First-principles data

With r2SCAN meta-GGA, we obtain for FeSi3 (C2/c) (remark: the magnetic order is undecided) a maximum local moment m_max of 0.18 μ_B, a saturation magnetic polarisation Js of 0.03 T, a magnitude of the spin polarisation of the Fermi-level density of states of 65 % and an energy change from FM to the most stable non-FM ordering of 0.0 meV per magnetic atom.
Calculations on antifluorite Na₂S with BLYP yield an isotropic modulus of rigidity of 18.0 GPa, a tensile modulus (isotropic) of 44.0 GPa, an isotropic Poisson's ratio of 0.223, an elastic tensor component C11 of 52.2 GPa, an elastic tensor component C12 of 13.6 GPa and an elastic tensor component C13 of 13.6 GPa. Measurements on Na2S (Fm-3m) find a C11 of 81.4 GPa (antifluorite) and a C12 of 33.4 GPa (antifluorite).
With r2SCAN meta-GGA, we obtain for Ba2Cu3F12 (P-1) an energy above the hull (EAH) of 0.0 meV per atom, a cohesive energy of the solid of 4.22 eV/atom and a D_calc of 5.16 g/cm^3.
With r2SCAN meta-GGA, we obtain for the Hf-Ti-Nb compound Hf₄Ti₃Nb (No. 25) a DOS(EF) of 0.89 per eV per atom.
With HSE06 hybrid DFT, we obtain for Fe₂Sn(PO₄)₃ (No. 167) a size of the largest magnetic moment inside any iron atomic sphere of 4.03 μ_B and a size of the largest magnetic moment inside any tin atomic sphere of 0.22 μ_B.
Calculations on Ag₃AsO₄ (No. 218) with HSE06 hybrid DFT yield a computed direct gap Eg^dir of 1.38 eV, a computed SOC-corrected band gap of 1.23 eV and a computed Eg^dir (with SOC) of 1.34 eV. In the lab, it shows a band gap of 1.6 eV (powder) and a band gap of 1.55 eV (powder, diffuse reflectance).
With DFT (PBEsol), we obtain for the platinum gold arsenide PtAuAs₂ (No. 164) (remark: without LO-TO splitting) a highest optical phonon frequency at Γ of 172 cm^-1.
Calculations on Mn₃Cr(PO₄)₆ (No. 146) with r2SCAN+U yield a band gap pressure coefficient of 15.6 meV/GPa, a computed band gap volume deformation potential of -1.17 eV, a computed direct-gap volume deformation potential aV of -1.22 eV, a d ln μ/d ln V of the magnetic moment μ of 0.38 and a bulk modulus under hydrostatic loading of 74.9 GPa.
Calculations on C10H18Cu2N4O10 (P-1) with r2SCAN+rVV10 yield a Pugh's ratio B/G of 2.63, a longitudinal speed of sound of 4.36 km/s, a transverse speed of sound of 2.19 km/s, a mean acoustic wave velocity of 2.46 km/s, a Debye temperature (ΘD) of 354 K and a κ_min of 1.1 W m⁻¹ K⁻¹.
Calculations on the Mg-Au-Ga compound Mg₂Au₄Ga (No. 12) with r2SCAN meta-GGA yield an Au 5d orbital occupancy per atom of 9.7, a normalized first moment of the occupied Au 5d projected density of states about EF of -4.91 eV, a Ga 4s orbital occupancy per atom of 1.5, a normalized first moment of the occupied Ga 4s projected density of states about EF of -6.86 eV, a Ga 4p orbital occupancy per atom of 2.9 and a normalized first moment of the occupied Ga 4p projected density of states about EF of -4.05 eV.
Calculations on Nb₂SiSe₄ (No. 14) with r2SCAN+rVV10 yield an energy above the hull (EAH) of 0.0 meV per atom, a cohesive energy of the solid of 5.07 eV/atom and a D_calc of 5.84 g/cm^3.
With r2SCAN+rVV10, we obtain for the potassium lanthanum magnesium bromide KLaMgBr₆ (No. 163) an energy above the hull (EAH) of 68 meV per atom, a cohesive energy of the solid of 3.74 eV/atom and a D_calc of 3.62 g/cm^3.
With r2SCAN+U, we obtain for the actinium manganese chromium oxide AcMn₃Cr₄O₁₂ (No. 204) a formation energy from the elements of -2.46 eV/atom.
With r2SCAN meta-GGA, we obtain for the (11-20) facet of Ba₃V₂O₃S₄ (No. 173) (Ba-terminated, with S beneath, from the bulk band edges) a surface ionization potential (IP) of 2.74 eV.
With r2SCAN+rVV10, we obtain for the rubidium lanthanum plutonium selenide Rb₃La₂PuSe₆ (No. 12) a b-axis electron effective mass of 12 m_0.
Calculations on Mo2Ag2Cu (I4mm) (+2.4% uniaxial strain along [001]) with DFT (PBEsol) yield a lowest optical phonon frequency at Γ (imaginary shown as negative) of 75.16 cm^-1.
Calculations on the copper neptunium iodide Cu₂NpI₆ (No. 12) with r2SCAN+rVV10 yield a M_tot (monolayer) of 3.16 μB per formula unit, a monolayer thickness t (top to bottom atomic plane) of 4.09 Å, a layer-to-layer distance in the crystal of 6.76 Å and a minimum interatomic separation between neighbouring layers of 4.16 Å.
With r2SCAN meta-GGA, we obtain for the Rh-Ag-Zn compound Rh₂AgZn₉ (No. 123) (remark: metallic, and in good metals electrons carry most of the heat) a Pugh's ratio B/G of 2.77, a longitudinal speed of sound of 4.63 km/s, a transverse speed of sound of 2.29 km/s, a mean acoustic wave velocity of 2.57 km/s, a Debye temperature (ΘD) of 318 K and a κ_min of 0.89 W m⁻¹ K⁻¹.
Calculations on the titanium aluminum oxide TiAlO₃ (No. 148) ((0001) in-plane biaxial strain of +0.5%) with PBEsol+DMFT yield a computed energy gap of 0.00 eV.
With r2SCAN meta-GGA, we obtain for Ti₃GeO (No. 63) a decomposition energy ΔEd (compound minus competing phases) of 6 meV per atom and a DOS at EF of 0.46 per eV per atom.
Calculations on the barium hafnium niobium oxide Ba₃HfNb₄O₁₅ (No. 100) with r2SCAN meta-GGA (remark: has imaginary modes; without LO-TO splitting) yield a highest optical phonon frequency at Γ of 881 cm^-1.
With r2SCAN meta-GGA, we obtain for AmTiO₃Cl (No. 12) a b-axis electron effective mass of 2.6 m_0 and an electron effective mass at 3° from the a axis of 4.0 m_0.
Calculations on a neutral O vacancy in Ba4Bi2O (P21/m) (28-atom cell, from the pure elements) with PBEsol+D3 (remark: doubtful: it includes the strain energy of another functional's geometry) yield a defect formation enthalpy ΔHf of 6.05 eV.
With r2SCAN+rVV10, we obtain for HgPuO₂(TeO₃)₂ (No. 12) an in-plane me* of 5.4 m_0, a me* (DOS) of 13 m_0, an effective density of states in the conduction band at 300 K of 1.1e+21 per cm³, an energy separation to the next conduction band of the same spin of 0.23 eV, a mh of 16 m_0 and an in-plane hole effective mass m*h,∥ of 13 m_0.
With DD-r2SCANH, we obtain for the yttrium gallium aluminum nitride YGaAl₂N₄ (No. 25) (uniaxial strain ε = +3.6% along [010]) a computed energy gap of 3.76 eV.
With r2SCAN meta-GGA, we obtain for the (001) facet of Mg(OH)F (No. 62) (H-terminated, with half a layer of F, O and 2 Mg beneath) a surface formation energy of 0.59 J m⁻².
With r2SCAN+rVV10, we obtain for the Ti-Mn-Co-Sn compound TiMnCoSn (No. 216) a formation energy from the elements of -0.20 eV/atom.
With r2SCAN meta-GGA, we obtain for the lead tin selenide PbSnSe₂ (No. 123) (biaxially strained by +1.6% in the (001) plane, cell otherwise fixed) a lowest optical phonon frequency at Γ (imaginary shown as negative) of -80.69 cm^-1.
Calculations on the barium indium nitride Ba₄InN (No. 63) with r2SCAN+rVV10 yield a DOS(EF) of 0.62 per eV per atom.
Calculations on the tantalum molybdenum oxide TaMoO₅ (No. 15) with HSE06 hybrid DFT yield an ε∞ of 5.95, an index of refraction (n) of 2.44, an optical birefringence of 0.454, an optical reflectivity at photon energies below Eg of 0.175 and an electronic polarizability of 12.6 Å³ per formula unit.
Calculations on the thallium yttrium tin bromide TlYSnBr₆ (No. 163) with r2SCAN+rVV10 yield a mean Tl Bader volume of 33.2 Å^3, a mean Y Bader volume of 14.8 Å^3, a mean Sn Bader volume of 23.4 Å^3 and a mean Br Bader volume of 41.4 Å^3.
With r2SCAN meta-GGA, we obtain for a N_P-S_P pair in zinc-blende GaP (No. 216) a binding energy of the complex (positive means attraction) for (N_P–S_P)⁺¹ formed from N_P⁰ + S_P⁺¹ of 0.03 eV.